Computed values

| Formula | Symmetry | System | experiment | Functional | Remark | Result |
|---|---|---|---|---|---|---|
| ScTiAl4 | F-43m, no. 216 | - | - | r²SCAN | - | ⟨μ_spin(Ti)⟩ including induced moments 0.89 μB |
| Na2HgSnSe4 | I-4, no. 82 | - | - | N12 | doubtful: it includes the strain energy of another functional's geometry | heat of formation -0.6 eV per atom |
| amorphous Se0.336Ge0.26Te0.244Sb0.1As0.06 | - | - | - | a learned potential | - | mass density (ρ) 4.894 g/cc; number density 31.619 atoms/nm³; average coordination number 2.770 |
| Sc2PdB6 | Pbam, no. 55 | - | - | r²SCAN | - | Drude plasma frequency 2.59 eV; rms electron group velocity at E_F 2.90 ×10⁵ m/s; product of electrical resistivity ρ and carrier mean free path λ 22.8 ×10⁻¹⁶ Ω m²; minimum plasma energy ħω_p 2.01 eV; largest principal plasma frequency 3.36 eV; ρ_0λ along the best axis 14.3 ×10⁻¹⁶ Ω m² |
| CuAu-I ordered InGaAs2 | - | (100) facet | - | band alignment in G0W0 (on r2SCAN's bands) | - | surface IP (G0W0) 5.57 eV; surface G0W0 electron affinity 4.87 eV; G₀W₀ band-edge margin for HER at pH 7 -0.85 eV; G0W0 driving force for oxygen evolution at pH 7 0.32 eV; G₀W₀ minimum band-edge margin for overall water splitting at neutral pH on the lowest-energy surface -0.85 eV |
| TiV2C | Cmcm, no. 63 | - | - | mBEEF | doubtful: it includes the strain energy of another functional's geometry | heat of formation -0.4 eV per atom |
| MgScGaO4 | Imma | at 300 K | - | r²SCAN | - | wavenumber below which vibrational modes carry 50% of the heat current 83 cm-1; wavenumber below which vibrational modes carry 90% of the heat current 223 cm-1 |
| Sr3P4 | Fdd2, no. 43 | Si replacing P (Si_P), Wyckoff position 16b at (0.08, 0.5, 1.0) | - | r2SCAN+rVV10 with HSE06 band edges | - | emission FWHM at 300 K for hole capture in charge state -1 0.29 eV |
| γ-Ca2SiO4 | Pnma | - | - | r2SCAN+D3(BJ)-ATM | without LO-TO splitting | highest-frequency Γ mode without LO–TO splitting 941 cm-1 |
| CsLuF4 | Cmcm, no. 63 | - | - | r²SCAN | - | average partial charge on cesium by Bader partitioning 0.93 e; average partial charge on lutetium by Bader partitioning 2.36 e; average partial charge on fluorine by Bader partitioning -0.82 e |
| A-type lanthanum oxide | - | (0001) facet, O termination above La, from the bulk band edges | La2O3 (P-3m1): surface electron affinity 1.9 eV | HSE06 | - | E_vac − E_CBM 1.0 eV |
| WTe2 on WSi2N4 | - | - | - | r2SCAN+rVV10 | - | areal binding energy 19.20 meV/Å^2; vertical distance between the layers 3.61 angstrom; interfacial dipole 0.143 eV |
| MoCoP | Pnma | - | - | r²SCAN | - | C11 392 GPa; C12 211 GPa; C13 175 GPa; C22 394 GPa; C23 181 GPa; C33 467 GPa |
| rhombohedral B4C | R-3m | interstitial H, in the growth that favours it most | - | r2SCAN with HSE06 band edges | - | E_form at the VBM (q = +1) 0.32 eV; E_form at the VBM (q = 0) 2.68 eV |
| Sc4In2O9 | P-3c1, no. 165 | Cr replacing Sc (Cr_Sc), 4d (1/3, 2/3, z) with z = 0.31 | - | r2SCAN with HSE06 band edges | - | emission linewidth at 300 K for electron capture by the +1 charge state 0.68 eV |
| CdZnO2 | P3m1, no. 156 | - | - | r²SCAN | - | average volume per atom 13 Å³ per atom |
| MoWFe2Pt4 | P4/mmm, no. 123 | m/n superlattice, m = 1, n = 1 | - | PET-OMat-S (machine-learned potential) | - | average volume per atom 15 Å³ per atom |
| P21/c Ag2SiS3(001) on Pn-3m SiC2N4(100) | - | - | - | r2SCAN+rVV10 | - | work of separation 0.314 J/m²; shortest nearest-neighbour distance across the interface 2.59 angstrom; interfacial dipole -0.219 eV |
| YHfCu2Ga2 | P-6m2 | - | - | r²SCAN | - | V_zz(Y) -6.45 ×10²¹ V/m²; η_Q(Y) 0.00; V_zz(Hf) -4.46 ×10²¹ V/m²; η_Q(Hf) 0.00; Hf quadrupolar coupling magnitude 363 MHz; highest Hf NQR frequency 77.8 MHz |
| Na6Ge2S7 | C2/c | - | - | r²SCAN | - | C44 15.5 GPa; C55 16.5 GPa; C66 13.1 GPa; C15 -2.7 GPa; C25 -2.1 GPa; C35 4.0 GPa |
| lutetium oxyselenide (Lu2O2Se) | P-3m1, no. 164 | - | - | HSE06 | - | theoretical E_g (direct) 3.077 eV |
| ammonium tetrafluoroaluminate (NH4AlF4) | P42/mbc, no. 135 | - | - | r2SCAN+rVV10 | - | B/G 1.64; longitudinal speed of sound 6.61 km s⁻¹; transverse acoustic velocity 3.83 km s⁻¹; mean acoustic wave velocity 4.26 km s⁻¹; characteristic Debye temperature Θ 635 K; κ_L,min 2.0 W m⁻¹ K⁻¹ |
| Ni3InSn2 | P6/mmm, no. 191 | biaxially strained by -1.5% in the (0001) plane | - | r²SCAN | - | ε_⊥ (normal to the (0001) plane) 0.843 % |
| LaTi4N6 | Cmcm, no. 63 | - | - | r²SCAN | - | shortest Ti–N bond length 1.88 angstrom; shortest La–N bond length 2.47 angstrom |
| Ca6Si6O17(OH)2 | P-1, no. 2 | - | - | r²SCAN | - | V_zz(H) 4.39 ×10²¹ V/m²; η_Q(H) 0.01; H quadrupolar coupling magnitude 0.303 MHz; highest H NQR frequency 0.228 MHz |
| Mn7F16 | R-3, no. 148 | - | - | r2SCAN+U | - | bulk elastic modulus 70 GPa |
| SrAu2In2 | Pnma, no. 62 | - | - | r²SCAN | - | density of states at the Fermi level with spin-orbit coupling 0.42 per eV per atom |
| CoFe5(PO4)6 | R3, no. 146 | - | - | r2SCAN+U | - | average partial charge on cobalt by Bader partitioning 1.86 e; average partial charge on iron by Bader partitioning 2.05 e; average partial charge on phosphorus by Bader partitioning 3.90 e; average partial charge on oxygen by Bader partitioning -1.48 e |
| Ba2Cu4BiSb3 | P-4m2, no. 115 | - | - | r²SCAN | - | density of states at the Fermi level with spin-orbit coupling 0.33 per eV per atom |
| Tl2SnF6 | P-3m1, no. 164 | - | - | r²SCAN | - | r.m.s. amplitude of thermal vibration of Tl along the c-axis at T = 298 K 0.184 angstrom; u_rms of Tl perpendicular to c at 298 K 0.172 angstrom; r.m.s. amplitude of thermal vibration of Sn along the c-axis at T = 298 K 0.123 angstrom; u_rms of Sn perpendicular to c at 298 K 0.118 angstrom; r.m.s. amplitude of thermal vibration of F along the c-axis at T = 298 K 0.176 angstrom; u_rms of F perpendicular to c at 298 K 0.178 angstrom |
| K4ZnAs2 | R-3m | - | - | r2SCAN+rVV10 | - | net magnetic moment μ 0.0 μB per atom |
| Ni9Te2S4 | P321 | - | - | derived from a Pourbaix diagram (r2SCAN, with tabulated energies of ions and oxides) | - | max. ΔG_pbx per Ni atom (pH 14, −0.2 to 0.2 V) 0.27 eV |